First-principles data

HSE06 predicts that Nb2RuTi3 (P63/mmc) has a DOS within ~0.4 eV of EF of 0.578 states/eV per atom, a polycrystalline shear modulus in the Voigt-Reuss-Hill approximation of 78.32 GPa, a Hill Young's modulus EH of 204.3 GPa, an elastic stiffness constant C11 of 278.9 GPa, an elastic stiffness constant C12 of 101.0 GPa and an elastic stiffness constant C13 of 128.5 GPa.
PBEsol gives Nb3ZrTa8 (C2/m, monoclinic) a DOS within ~0.4 eV of EF of 1.380 states/eV per atom, a polycrystalline shear modulus in the Voigt-Reuss-Hill approximation of 51.66 GPa, a Hill Young's modulus EH of 141.8 GPa, a highest Γ-point phonon frequency of the simulation cell of 191.2 cm-1, a mixing energy relative to Ta2Nb and Ta2Zr in the I4/mmm structure of 16.20 meV/atom and a VRH Poisson's ratio of 0.373.
r2SCAN+rVV10 predicts that Al_Zn (next to 2 Ni and 7 Zn) in Zn6Ni (Cmcm, orthorhombic) (1 in 24) has a DOS within ~0.4 eV of EF of 0.246 states/eV per atom.
HSE06 gives neutral Co_Fe (14-fold site) in PtCo4Fe3 (I4/mmm, tetragonal) (32-atom cell) a DOS within ~0.4 eV of EF of 0.360 states/eV per atom, a DOS spin polarization near EF of -39.39 %, a net spin magnetization integrated over the cell of 67.75 μB and a maximum spin magnetic moment on a single atom of 3.420 μB.
PBEsol gives Y_Pt in A15 PtTi3 (12.5% Y) a DOS within ~0.4 eV of EF of 1.202 states/eV per atom.
r2SCAN+SOC predicts that Al2AuNb (P4/mmm, tetragonal) has a DOS within ~0.4 eV of EF of 0.339 states/eV per atom.
r2SCAN+SOC predicts that AuZnAg8La10 (I4/mmm, tetragonal) has a DOS within ~0.4 eV of EF of 0.962 states/eV per atom.
r2SCAN gives Ag substituting for Ti in MoSi2-type Ti2Pd (I4/mmm) (1 in 18) a DOS within ~0.4 eV of EF of 0.824 states/eV per atom.
HSE06 gives neutral V_Y in AlAgYCa (F-43m, cubic) (32-atom cell) a DOS within ~0.4 eV of EF of 0.479 states/eV per atom.
r2SCAN gives γ′-trinickel aluminide a DOS within ~0.4 eV of EF of 0.611 states/eV per atom, a DOS spin polarization near EF of -50.94 % and a maximum spin magnetic moment on a single atom of 0.350 μB. As measured, Ni3Al (Pm-3m) has an ordered moment of 0.075 μB (cubic Cu3Au type (L1_2), for Ni, magnetisation).
OFR2 predicts that VSiC2 (P3m1, trigonal) (-1% uniaxial strain along [11-20]) has a DOS within ~0.4 eV of EF of 0.362 states/eV per atom.
BEEF-vdW predicts that ZnCu2CdBa (F222, orthorhombic) has a DOS within ~0.4 eV of EF of 0.519 states/eV per atom.
revTPSS predicts that gray tin (tin) has a DOS within ~0.4 eV of EF of 0.079 states/eV per atom.
MS0 predicts that CuPdLaCa (Pm, monoclinic) has a DOS within ~0.4 eV of EF of 0.640 states/eV per atom.
SOGGA predicts that AlGa7N5As3 (P3m1, trigonal) (-3% biaxial strain in the (0001) plane) has a DOS within ~0.4 eV of EF of 0.120 states/eV per atom, a ΔE vs. the undeformed cell of 21.50 meV/atom and a mean biaxial stress (tension positive) of -7.941 GPa.
r2SCAN+D3(BJ) gives Bi4S3 (R-3m) a DOS within ~0.4 eV of EF of 0.139 states/eV per atom.
r2SCAN+rVV10 gives neutral Cu_i in CuZrSc4 (P4/mmm, tetragonal) (24-atom cell) a DOS within ~0.4 eV of EF of 1.133 states/eV per atom.
r2SCAN gives neutral V_Zn in Al2Zn4Ca (I4/mmm, tetragonal) (28-atom cell) a DOS within ~0.4 eV of EF of 0.325 states/eV per atom.
r2SCAN gives Pt_Pd in InAgAuPd (I-4m2, tetragonal) (1 in 8) a DOS within ~0.4 eV of EF of 0.340 states/eV per atom.
r2SCAN predicts that In2SeS (P4/mmm, tetragonal) (1 + 1 superlattice) has a DOS within ~0.4 eV of EF of 0.412 states/eV per atom.
r2SCAN gives Sc8TeS3 (I4mm, tetragonal) a DOS within ~0.4 eV of EF of 0.735 states/eV per atom.
HSE06 gives Nb substituting for Sc (8-fold site) in Sc5Ge3 (P63/mcm) (5% Nb) a DOS within ~0.4 eV of EF of 0.436 states/eV per atom.
r2SCAN-L predicts that antiperovskite Lu3AlC (Pm-3m) has a DOS within ~0.4 eV of EF of 0.264 states/eV per atom.
r2SCAN+SOC predicts that NbZnF6 (R-3, rhombohedral) (remark: doubtful: the average over energy may be far from the value at the Fermi level itself, and can even change the other way) has a DOS within ~0.4 eV of EF of 0.933 states/eV per atom.
r2SCAN+SOC predicts that Hf2ZrIrN (Cmcm) has a DOS within ~0.4 eV of EF of 0.451 states/eV per atom.
MVS gives Ru substituting for In in PdIn (Pm-3m) (1 in 16) a DOS within ~0.4 eV of EF of 0.413 states/eV per atom.
PBEsol predicts that Pt_Co (site 3 of 4) in Co7RuNb2Ta2 (C2/m, monoclinic) (1 in 21) has a DOS within ~0.4 eV of EF of 1.429 states/eV per atom.
r2SCAN predicts that WAl12 (Im-3) has a DOS within ~0.4 eV of EF of 0.315 states/eV per atom.
TM gives NaCl-type scandium monosulfide a DOS within ~0.4 eV of EF of 0.510 states/eV per atom.
LDA predicts that tetragonal yttrium dicarbide has a DOS within ~0.4 eV of EF of 0.248 states/eV per atom.
AM05+SOC gives CrLiBr4 (I-4, tetragonal) a DOS within ~0.4 eV of EF of 0.489 states/eV per atom, a maximum spin magnetic moment on a single atom of 2.868 μB and a largest single-atom μ_orb (magnitude) of 0.143 μB.
HSE06 predicts that Hf_Nb in Ir2Nb2Mg (P4/mbm, tetragonal) (1 in 12) has a DOS within ~0.4 eV of EF of 0.403 states/eV per atom.